[LDA] Zn2SSe (P-4m2), -2% biaxial strain in the (001) plane: energy relative to the unstrained cell = 5.080 meV/atom, mean in-plane stress, positive in tension = -1.977 GPa
[PBEsol] TaMo₂ (I4/mmm): volume = 16.0 Å³ per atom
[r²SCAN] Li₅CuIn₃ (P3m1): volume = 17.4 Å³ per atom
[LDA] PdPtGe₂Se₂ (P2₁): calculated least direct gap = 0.72 eV
[PBEsol] WZrTi2N2 (Amm2) (remark: without LO-TO splitting): top optical phonon = 675 cm⁻¹
[PBEsol] ScInN₂ (R3m), at 10 GPa: change in volume = -6.023 %
[PET-OMat-S (machine-learned potential)] NiAgIn₂ (Fm3̄m): lowest optical phonon at the zone centre (negative if imaginary) = 78.80 cm⁻¹
[HSE06] K₃Na(SO₄)₂ (P3̄m1): volume = 14.9 Å³ per atom [measured: volume = 14.59 Å³/atom (diffraction)]
[PBEsol] Ti₂CuAg (P4/mmm): lowest optical phonon at the zone centre (negative if imaginary) = 104.3 cm⁻¹, resistivity from phonons at 300 K (in the basal plane) = 22.28 μΩ cm, resistivity from phonons at 300 K (along c) = 40.74 μΩ cm, electrons' mean free path at 300 K = 2.753 nm
[r²SCAN] Cs₂NiSb₂ (Pmma): density = 4.56 g/cm³, energy above competing phases = 66 meV/atom, cohesive energy = 2.65 eV/atom
[PBEsol] A15 Ta₃Si: Poisson's ratio (Hill average) = 0.325, longitudinal speed of sound in a polycrystal = 4.726 km/s, transverse speed of sound in a polycrystal = 2.408 km/s, elastic Debye temperature = 316.6 K
[PBE] U₃Pt₃Sb₄ (I4̄3d): energy of formation = -0.60 eV per atom
[r²SCAN] LiNiBC (P4/nmm): volume = 10.9 Å³ per atom
[r²SCAN] kalsilite (KAlSiO₄) (P6₃): volume = 14.4 Å³ per atom [measured: volume = 14.32 Å³/atom (diffraction)]
[r²SCAN] SrHfO₃ (R3̄c): density = 7.61 g/cm³, energy above competing phases = -44 meV/atom, cohesive energy = 6.98 eV/atom [measured: SrHfO3 (perovskite): density = 7.74 g/cm³ (from unit-cell volume)]
[PBEsol] tetragonal SnP: resistivity at 300 K = 7.7 μΩ cm
[r²SCAN] NaAgTe (Pnma): density = 5.67 g/cm³, energy above competing phases = -29 meV/atom, cohesive energy = 2.73 eV/atom
[r²SCAN] MgB2H6 (R-3): energy of formation = -0.14 eV per atom
[PET-OMAD-S (machine-learned potential)] GaAlP₂ (P3m1): volume = 20.3 Å³ per atom
[PBEsol] B₂AsSb (P4̄m2), +1.2% biaxial strain in the (001) plane: volume = 15.9 Å³ per atom
[PBE] RbTaO₃ (P4mm): volume = 17.1 Å³ per atom [measured: RbTaO3 (C2/m): volume = 16.53 Å³/atom (diffraction)]
[PBEsol] TaVSi (P3m1): density of states within about 0.2 eV of the Fermi level = 0.608 states/eV per atom, Drude plasma energy (mean over directions) = 4.397 eV, Drude plasma energy (in the basal plane) = 4.569 eV, Drude plasma energy (along c) = 4.031 eV, resistivity times mean free path, ρλ (mean over directions) = 12.94 10⁻¹⁶ Ω m², resistivity times mean free path, ρλ (in the basal plane) = 11.71 10⁻¹⁶ Ω m²
[PET-OMat-S+D3(BJ) (machine-learned potential)] BaTiO₃ (Amm2), -1.5% biaxial strain in the (010) plane: energy relative to the unstrained cell = 5.894 meV/atom, mean in-plane stress, positive in tension = -4.974 GPa
[PBE] SrTa₂O₆ (Aea2): net moment = 0.00 μB per atom
[r²SCAN] LiRh2Si2 (P4/mbm): density = 6.68 g/cm³, cohesive energy = 5.14 eV/atom, states at Fermi level = 0.21 per eV per atom
[r2SCANh] In₃Al₃Si₅O₁₆ (P1): net moment = 0.00 μB per atom
[r2SCAN+U] Fe₅O₈ (P1̄): density = 5.08 g/cm³, energy above competing phases = 77 meV/atom
[HSEsol] Li2BaTe2 (I4/mmm): calculated band gap = 1.89 eV
[r2SCAN+D4, from the Fermi surface] RhBi₃ (Pnma): mean plasma frequency = 3.36 eV
[r2SCAN+U] Cs2Co2O5 (P321): density = 3.59 g/cm³, energy above competing phases = 124 meV/atom
[HSE06@PBE] ZnPtF₆ (R3̄), -0.5% uniaxial strain along [11-20]: calculated smallest direct gap = 4.338 eV
[r²SCAN] ZnCrF₆ (R3̄): largest atomic moment = 1.63 μB, magnetisation = 0.24 T, lead of parallel spins over the best other order = 1 meV per magnetic atom